Calculated properties

wurtzite-stannite MgCu2SiSe4, +1% uniaxial strain along [010]
functional: CHGNet 0.3.0 (machine-learned potential)
volume per atom: 22.6 A^3/atom
experimental value: unstrained MgCu2SiSe4 (Pmn21): volume = 21.98 Å³/atom (293 K, diffraction)

chalcopyrite LiAlTe2
functional: HSEsol
volume per atom: 29.2 A^3/atom

CdBeSi2N4 [Pmn21]
functional: r2SCAN+rVV10
volume per atom: 10.0 A^3/atom

KPSSe2 [Immm]
functional: PBEsol
volume per atom: 27.6 A^3/atom

chalcopyrite CuInS2 [I-42d], at 6 GPa
functional: r²SCAN
volume per atom: 19.8 A^3/atom
experimental value: CuInS2 (I-42d) at ambient pressure: volume = 21.20 Å³/atom (diffraction)

monoclinic Y4InTe2Se [P2/m]
functional: r2SCAN+rVV10
volume per atom: 28.0 A^3/atom

rhombohedral LaY3Co8 [R3m]
functional: r²SCAN
volume per atom: 15.8 A^3/atom

Ti8C3As2N3 [P-3m1]
functional: r²SCAN
volume per atom: 11.3 A^3/atom

tetragonal MgPd2Al2 [P4/mbm]
functional: r²SCAN
volume per atom: 15.6 A^3/atom

tetragonal NiSc2RuTe2 [I-42d]
functional: r2SCAN+rVV10
volume per atom: 19.5 A^3/atom

L12 AgCu3 [Pm-3m]
functional: HSE06
volume per atom: 13.5 A^3/atom

orthorhombic La2CuInSe5 [Pnma]
functional: r²SCAN
volume per atom: 24.5 A^3/atom
experimental value: volume = 24.26 Å³/atom (295 K, diffraction)

β-FeSe [P4/nmm]
functional: r2SCAN0
volume per atom: 23.3 A^3/atom
experimental value: volume = 19.66 Å³/atom (295 K, diffraction)

orthorhombic Cs2LiGaBi2 [Ibam]
functional: r2SCAN+rVV10
volume per atom: 36.2 A^3/atom

PtSeS [R-3m]
functional: r2SCAN+rVV10
volume per atom: 20.9 A^3/atom

hexagonal Y6IrGe2 [P-62m]
functional: r²SCAN
volume per atom: 25.4 A^3/atom